Simulation summary

## tetragonal TiCa$_{4}$Ge$_{3}$N$_{8}$ (P-4)
r²SCAN, quasi-harmonic to first order results
r²SCAN orientation-averaged coefficient of linear thermal expansion at 300 K: 5.9 ×10⁻⁶ K⁻¹
average linear thermal expansion coefficient from 300 to 1000 K calculated with r2SCAN: 7.3 ×10⁻⁶ K⁻¹
r2SCAN-calculated mean Grüneisen constant at 300 K: 0.80
isochoric temperature derivative of pressure at 300 K from r2SCAN: 1.82 MPa/K
r2SCAN a-axis CTE at 300 K: 2.4 ×10⁻⁶ K⁻¹
α$_{b}$ (300 K, r2SCAN): 2.4 ×10⁻⁶ K⁻¹

## monoclinic nickel diphosphide (C2/c)
r²SCAN, quasi-harmonic to first order results
r²SCAN orientation-averaged coefficient of linear thermal expansion at 300 K: 4.1 ×10⁻⁶ K⁻¹
average linear thermal expansion coefficient from 300 to 1000 K calculated with r2SCAN: 5.0 ×10⁻⁶ K⁻¹
r2SCAN-calculated mean Grüneisen constant at 300 K: 0.52
isochoric temperature derivative of pressure at 300 K from r2SCAN: 1.21 MPa/K

## BaCu2Se2 (I4/mmm)
r²SCAN, quasi-harmonic to first order results
r²SCAN orientation-averaged coefficient of linear thermal expansion at 300 K: 26.6 ×10⁻⁶ K⁻¹
r2SCAN-calculated mean Grüneisen constant at 300 K: 2.57
isochoric temperature derivative of pressure at 300 K from r2SCAN: 4.81 MPa/K
expt.: BaCu2Se2 (Pnma): Grüneisen parameter = 2.03 (295 K, heat capacity with expansion and bulk modulus from synchrotron XRD)

## tetragonal Au$_{2}$Rb$_{4}$O (I4/mmm)
r²SCAN, quasi-harmonic to first order results
r²SCAN orientation-averaged coefficient of linear thermal expansion at 300 K: 32.3 ×10⁻⁶ K⁻¹
r2SCAN-calculated mean Grüneisen constant at 300 K: 1.22
isochoric temperature derivative of pressure at 300 K from r2SCAN: 1.32 MPa/K

## triclinic NdLi$_{5}$B$_{16}$O$_{28}$ (P1)
r²SCAN, quasi-harmonic to first order results
r²SCAN orientation-averaged coefficient of linear thermal expansion at 300 K: 5.0 ×10⁻⁶ K⁻¹
average linear thermal expansion coefficient from 300 to 1000 K calculated with r2SCAN: 7.0 ×10⁻⁶ K⁻¹
r2SCAN-calculated mean Grüneisen constant at 300 K: 0.33
isochoric temperature derivative of pressure at 300 K from r2SCAN: 0.73 MPa/K

## BaZr(BO3)2 (R-3)
r²SCAN, quasi-harmonic to first order results
r²SCAN orientation-averaged coefficient of linear thermal expansion at 300 K: 4.7 ×10⁻⁶ K⁻¹
average linear thermal expansion coefficient from 300 to 1000 K calculated with r2SCAN: 5.7 ×10⁻⁶ K⁻¹
r2SCAN-calculated mean Grüneisen constant at 300 K: 0.56

## rhombohedral NbB$_{2}$ (niobium diboride) (R-3m)
r²SCAN, quasi-harmonic to first order results
r²SCAN orientation-averaged coefficient of linear thermal expansion at 300 K: 4.9 ×10⁻⁶ K⁻¹
average linear thermal expansion coefficient from 300 to 1000 K calculated with r2SCAN: 6.5 ×10⁻⁶ K⁻¹
r2SCAN-calculated mean Grüneisen constant at 300 K: 1.45
r2SCAN a-axis CTE at 300 K: 4.2 ×10⁻⁶ K⁻¹
α$_{b}$ (300 K, r2SCAN): 4.2 ×10⁻⁶ K⁻¹
thermal expansion coefficient along the c axis at 300 K calculated with r2SCAN: 6.2 ×10⁻⁶ K⁻¹
expt.: NbB2 (P6/mmm): linear thermal expansion coefficient = 8 10⁻⁶/K (300 to 1300 K), linear thermal expansion coefficient = 5.51 10⁻⁶/K (polycrystal, in the basal plane, 298 to 1023 K, high-temperature X-ray diffraction), linear thermal expansion coefficient = 9.21 10⁻⁶/K (polycrystal, along c, 298 to 1023 K, high-temperature X-ray diffraction)

## orthorhombic ZrSc (Pmmn)
r²SCAN, quasi-harmonic to first order results
r²SCAN orientation-averaged coefficient of linear thermal expansion at 300 K: 6.7 ×10⁻⁶ K⁻¹
average linear thermal expansion coefficient from 300 to 1000 K calculated with r2SCAN: 7.1 ×10⁻⁶ K⁻¹
r2SCAN-calculated mean Grüneisen constant at 300 K: 0.87

## hexagonal Sn$_{4}$Ni$_{8}$ScTm$_{3}$ (P-6m2)
r²SCAN, quasi-harmonic to first order results
r²SCAN orientation-averaged coefficient of linear thermal expansion at 300 K: 11.7 ×10⁻⁶ K⁻¹
average linear thermal expansion coefficient from 300 to 1000 K calculated with r2SCAN: 12.1 ×10⁻⁶ K⁻¹
r2SCAN-calculated mean Grüneisen constant at 300 K: 1.71
isochoric temperature derivative of pressure at 300 K from r2SCAN: 4.13 MPa/K

## triclinic PbSr$_{2}$Na$_{2}$O$_{5}$ (P-1)
r²SCAN, quasi-harmonic to first order results
r²SCAN orientation-averaged coefficient of linear thermal expansion at 300 K: 14.9 ×10⁻⁶ K⁻¹
average linear thermal expansion coefficient from 300 to 1000 K calculated with r2SCAN: 16.2 ×10⁻⁶ K⁻¹
r2SCAN-calculated mean Grüneisen constant at 300 K: 1.40
isochoric temperature derivative of pressure at 300 K from r2SCAN: 3.39 MPa/K

## trigonal Li$_{2}$ZrN$_{2}$ (lithium zirconium nitride) (P-3m1)
r²SCAN, quasi-harmonic to first order results
r²SCAN orientation-averaged coefficient of linear thermal expansion at 300 K: 12.1 ×10⁻⁶ K⁻¹
average linear thermal expansion coefficient from 300 to 1000 K calculated with r2SCAN: 14.7 ×10⁻⁶ K⁻¹
r2SCAN-calculated mean Grüneisen constant at 300 K: 1.62
isochoric temperature derivative of pressure at 300 K from r2SCAN: 4.71 MPa/K
r2SCAN a-axis CTE at 300 K: 10.6 ×10⁻⁶ K⁻¹
α$_{b}$ (300 K, r2SCAN): 10.6 ×10⁻⁶ K⁻¹

## SrAg4Cd2 (I4/mmm)
r²SCAN, quasi-harmonic to first order results
r²SCAN orientation-averaged coefficient of linear thermal expansion at 300 K: 23.0 ×10⁻⁶ K⁻¹
r2SCAN-calculated mean Grüneisen constant at 300 K: 2.34
isochoric temperature derivative of pressure at 300 K from r2SCAN: 4.48 MPa/K